When MnNi2Ir (space group I-4m2) is calculated with r²SCAN, the bulk modulus is 214 GPa.

When Dy2RhSi3 (space group P63/mmc) is calculated with r²SCAN, the bulk modulus is 115 GPa.

When manganese tetraboride (space group No. 58) is calculated with r²SCAN, the bulk modulus is 282 GPa. In the lab, MnB4 (monoclinic, Peierls-distorted, P21/c) shows a bulk modulus of 254 GPa (synchrotron powder X-ray diffraction in diamond anvil cell).

When Ti2ZnN (space group R-3m) is calculated with PET-OMat-S (machine-learned potential), the bulk modulus is 124 GPa.

When MnVSb2O8 (space group Cmmm) is calculated with SevenNet-l3i5 (machine-learned potential), the bulk modulus is 165 GPa.

We ran GGA-PBEsol on KBeSb (space group P-6m2) and found that its bulk modulus is 33 GPa.

We ran GGA-PBEsol on HgZrSe2 (space group No. 160) and found that its bulk modulus is 21 GPa.

When HfFeIrGa (space group F-43m) is calculated with r²SCAN, the bulk modulus is 189 GPa.

When Fe3MnNi12 (space group P4/mmm) is calculated with PET-OMat-S (machine-learned potential), the bulk modulus is 166 GPa.

When Na4Zn (space group I4/mmm) is calculated with PET-OMAD-S (machine-learned potential), the bulk modulus is 10 GPa.

When CeCoSi2 (space group Cmcm) is calculated with r²SCAN, the bulk modulus is 119 GPa.

We ran revPBE on hcp magnesium and found that its bulk modulus is 35 GPa. Measurements on it find a bulk modulus of 34 GPa (polycrystal, 293 K).

We ran GGA-PBEsol on Mg2CdS2Se (space group No. 36) and found that its bulk modulus is 55 GPa.

We ran SevenNet-l3i5+D3(BJ) (machine-learned potential) on AgCsO2 (space group No. 47) and found that its bulk modulus is 46 GPa.

We ran r2SCAN+rVV10 on ordered K0.5Na0.5GaTi2O6 (space group No. 2) and found that its bulk modulus is 86 GPa.

When SnBi3Ag3Se8 (space group No. 166) is calculated with r2SCAN+rVV10, the bulk modulus is 57 GPa.

We ran r²SCAN on glaserite-type V2LuK3O8 and found that its bulk modulus is 52 GPa.

We ran r2SCAN+rVV10 on WBaS4 (space group No. 14) and found that its bulk modulus is 29 GPa.

When TiCrSi2C4 (space group No. 156) is calculated with MACE-MPA-0 (machine-learned potential), the bulk modulus is 155 GPa.

We ran r²SCAN on ordered Sr0.5Ca0.5PdP (space group No. 164) and found that its bulk modulus is 84 GPa.

We ran r²SCAN on CuAgO2 (space group No. 12) and found that its bulk modulus is 64 GPa. Measurements on it find a bulk modulus of 118.2 GPa (high-pressure X-ray powder diffraction to 36 GPa).

We ran r²SCAN on AlY2Se (space group No. 63) and found that its bulk modulus is 74 GPa.

When RhCoMnSb (space group No. 216) is calculated with r²SCAN, the bulk modulus is 173 GPa.

We ran LDA on Co4Zr3Si4 (space group No. 139) and found that its bulk modulus is 199 GPa.